compound; space group; case; theory; result; experiment
FeAlGe; P4/nmm; -; r²SCAN; "energy above the hull (EAH) 64 meV per atom; cohesive energy 4.14 eV/atom; DOS at the Fermi level 0.25 per eV per atom; bare electronic specific heat coefficient γ 1.74 mJ/(mol K²); crystallographic density Dx 5.92 g/cm³"; -
PtCd4; Im-3m; -; r²SCAN; "energy above the hull (EAH) 0.0 meV per atom; cohesive energy 2.26 eV/atom; DOS at the Fermi level 0.23 per eV per atom; bare electronic specific heat coefficient γ 2.70 mJ/(mol K²); crystallographic density Dx 8.87 g/cm³; DFT+SOC formation energy -0.254 eV/atom"; -
YCoC; P4/mmm; -; r2SCAN, quasi-harmonic to first order, at constant pressure, with the electrons' part, if any; constant-pressure heat capacity Cp at 300 K computed with the r2SCAN functional 61.5 J/(mol K); -
AgAl7; R-3m; -; r²SCAN; "energy above the hull (EAH) 8 meV per atom; cohesive energy 3.50 eV/atom; DOS at the Fermi level 0.33 per eV per atom; bare electronic specific heat coefficient γ 6.16 mJ/(mol K²); crystallographic density Dx 3.83 g/cm³"; -
La2Au4Al3Sn; P-4m2; -; r²SCAN; "energy above the hull (EAH) 19 meV per atom; cohesive energy 4.34 eV/atom; DOS at the Fermi level 0.49 per eV per atom; bare electronic specific heat coefficient γ 11.6 mJ/(mol K²); crystallographic density Dx 9.72 g/cm³; DFT+SOC formation energy -0.811 eV/atom"; -
PdNi2B; Cmcm; -; PBEsol+DMFT; Sommerfeld parameter γ 7.332 mJ/(mol K²); -
ThOs2Si2; I4/mmm; -; r²SCAN; "vibrational entropy at 50 K 16.5 J/(mol K); vibrational entropy at 100 K 51.5 J/(mol K); vibrational entropy at 200 K 109.5 J/(mol K); vibrational entropy at 298 K 151.5 J/(mol K); vibrational entropy at 600 K 233.0 J/(mol K); vibrational entropy at 1000 K 296.0 J/(mol K)"; -
LaAu2Sn; P63/mmc; -; r²SCAN; "energy above the hull (EAH) 1 meV per atom; cohesive energy 4.29 eV/atom; DOS at the Fermi level 0.51 per eV per atom; bare electronic specific heat coefficient γ 4.80 mJ/(mol K²); crystallographic density Dx 11.2 g/cm³; DFT+SOC formation energy -0.785 eV/atom"; -
Ba8NiAu2; C2/m; -; r²SCAN; "energy above the hull (EAH) 40 meV per atom; cohesive energy 2.81 eV/atom; DOS at the Fermi level 0.86 per eV per atom; bare electronic specific heat coefficient γ 22.2 mJ/(mol K²); crystallographic density Dx 4.85 g/cm³; DFT+SOC formation energy -0.280 eV/atom"; -
Nb2CoRh; P4/mmm; -; r²SCAN; "energy above the hull (EAH) 53 meV per atom; cohesive energy 5.99 eV/atom; DOS at the Fermi level 0.81 per eV per atom; bare electronic specific heat coefficient γ 7.60 mJ/(mol K²); crystallographic density Dx 9.59 g/cm³"; -
CaPdGe3; P2/m; -; r²SCAN; "energy above the hull (EAH) 54 meV per atom; cohesive energy 4.05 eV/atom; DOS at the Fermi level 0.27 per eV per atom; bare electronic specific heat coefficient γ 3.25 mJ/(mol K²); crystallographic density Dx 6.01 g/cm³"; -
CCTO (CCTO) (CaCu3Ti4O12); -; element: Cu; harmonic phonons (r2SCAN+U, with PBEsol+U's Born charges); "ω_upper/ω_lower of the lowest-lying phonon gap (r2SCAN+U, 1 if none) 1.17; zero-point energy (r2SCAN+U) 66.9 meV per atom; vibrational entropy at 298 K (r2SCAN+U) 354 J/(mol K); harmonic lattice specific heat at T = 298 K at the r²SCAN+U level 382 J/(mol K); Cu-projected mean phonon frequency from r2SCAN+U 207 cm^-1; average Cu force constant from r2SCAN with a Hubbard U correction 203 N/m"; standard entropy 368.4 J/(mol K) (polycrystal, 298.15 K, low-temperature adiabatic and relaxation calorimetry)
Ti3Pt2PdZn2Al; Amm2; -; PBEsol+DMFT; Sommerfeld parameter γ 15.957 mJ/(mol K²); -
Sc3Ag4Al2; C2/m; -; r²SCAN; "energy above the hull (EAH) 70 meV per atom; cohesive energy 3.72 eV/atom; DOS at the Fermi level 0.57 per eV per atom; bare electronic specific heat coefficient γ 12.15 mJ/(mol K²); crystallographic density Dx 6.07 g/cm³"; -
SmCuO2; R-3m; -; r²SCAN; "vibrational entropy at 50 K 14.0 J/(mol K); vibrational entropy at 100 K 37.2 J/(mol K); vibrational entropy at 200 K 76.8 J/(mol K); vibrational entropy at 298 K 107.2 J/(mol K); vibrational entropy at 600 K 170.0 J/(mol K); vibrational entropy at 1000 K 219.2 J/(mol K)"; -
Zr3TiTe4; Pmn21; -; r²SCAN; "energy above the hull (EAH) 49 meV per atom; cohesive energy 4.80 eV/atom; DOS at the Fermi level 0.30 per eV per atom; bare electronic specific heat coefficient γ 5.68 mJ/(mol K²); crystallographic density Dx 7.12 g/cm³; DFT+SOC formation energy -0.932 eV/atom"; -